DFT results

Compound; Space group; experiment; Theory; Remark; Result
Ge1 Hf1 Se1; P4/nmm; -; GGA-PBEsol; -; "C44 85.19 GPa; νH 0.234; vL (polycrystal) 4.786 km s⁻¹; transverse wave speed cT in a polycrystalline solid 2.819 km s⁻¹; θD from elastic constants 353.1 K"
Al5 Hf1 Ta1 Ti1; P4/mmm; -; PET-OMat-S (machine-learned potential); -; "C44 84.14 GPa; νH 0.266; vL (polycrystal) 5.461 km s⁻¹; transverse wave speed cT in a polycrystalline solid 3.084 km s⁻¹; θD from elastic constants 397.9 K"
CaBi2O4; R-3m; -; rVV10; -; C44 -0.24 GPa
Co2 Ge1 Sn2; P-3m1; -; SevenNet-0 (machine-learned potential); doubtful: it relaxed to a cell whose proportions differ from the given one's by over 8%; "C44 21.96 GPa; νH 0.408; vL (polycrystal) 3.987 km s⁻¹; transverse wave speed cT in a polycrystalline solid 1.568 km s⁻¹; θD from elastic constants 206.0 K"
Al5 As4 In2 Sb3; R3m; -; GGA-PBEsol; -; "C44 25.41 GPa; νH 0.285; empirically estimated Vickers hardness 4.351 GPa; vL (polycrystal) 4.596 km s⁻¹; transverse wave speed cT in a polycrystalline solid 2.521 km s⁻¹; θD from elastic constants 279.1 K"
vanadium phosphide; I4_1md; -; PET-OMAD-S (machine-learned potential); -; "C44 119.7 GPa; νH 0.236; vL (polycrystal) 8.029 km s⁻¹; transverse wave speed cT in a polycrystalline solid 4.719 km s⁻¹; θD from elastic constants 664.0 K"
C1 Mo2 Zn1; R-3m; -; SevenNet-0 (machine-learned potential); -; "C44 47.06 GPa; νH 0.348; vL (polycrystal) 5.575 km s⁻¹; transverse wave speed cT in a polycrystalline solid 2.690 km s⁻¹; θD from elastic constants 378.2 K"
ordered Mg0.5Cd0.5Sc; P4/mmm; -; PET-OMat-S (machine-learned potential); -; "C44 56.22 GPa; νH 0.283; vL (polycrystal) 4.767 km s⁻¹; transverse wave speed cT in a polycrystalline solid 2.623 km s⁻¹; θD from elastic constants 308.0 K"
Hg4S3Se; P3m1; -; SevenNet-l3i5 (machine-learned potential); -; "C44 11.25 GPa; νH 0.374; vL (polycrystal) 2.972 km s⁻¹; transverse wave speed cT in a polycrystalline solid 1.332 km s⁻¹; θD from elastic constants 147.3 K"
TaNi2In; Fm-3m; -; GGA-PBEsol; -; "C44 98.32 GPa; νH 0.360; vL (polycrystal) 4.786 km s⁻¹; transverse wave speed cT in a polycrystalline solid 2.241 km s⁻¹; θD from elastic constants 310.3 K"
zinc tin antimonide; I-42d; longitudinal speed of sound 4.028 km/s (polycrystal, 295 K, ultrasonic pulse echo), transverse speed of sound 2.3 km/s (corrected for porosity, at room temperature, by ultrasonic pulse echo, on a sintered polycrystal of 85% density), Debye temperature 243 K (polycrystal, from elastic constants, from pulse-echo speeds of sound extrapolated to zero porosity); PET-MAD-S 1.6 (machine-learned potential); -; "C44 32.13 GPa; νH 0.270; vL (polycrystal) 3.688 km s⁻¹; transverse wave speed cT in a polycrystalline solid 2.071 km s⁻¹; θD from elastic constants 217.4 K"
Bi2 N1 O1 Sc4 Zr2; I4/mmm; -; PET-OMat-S (machine-learned potential); -; "C44 20.04 GPa; νH 0.362"
As4 Au1 Zr2; P-4m2; -; PET-OMat-S (machine-learned potential); -; "C44 41.25 GPa; νH 0.324; vL (polycrystal) 4.495 km s⁻¹; transverse wave speed cT in a polycrystalline solid 2.292 km s⁻¹; θD from elastic constants 282.0 K"
Ag5 Cu3; P4/mmm; -; PET-OMat-S (machine-learned potential); -; "C44 44.67 GPa; νH 0.376; vL (polycrystal) 3.734 km s⁻¹; transverse wave speed cT in a polycrystalline solid 1.664 km s⁻¹; θD from elastic constants 223.9 K"
Be1 Cu1 P1; P6_3mc; -; GGA-PBEsol; -; "C44 20.55 GPa; νH 0.285; vL (polycrystal) 5.806 km s⁻¹; transverse wave speed cT in a polycrystalline solid 3.183 km s⁻¹; θD from elastic constants 447.1 K"
Mo1 Se6 Sn1 Zr1; R3; -; rVV10; -; "C44 10.64 GPa; νH 0.279"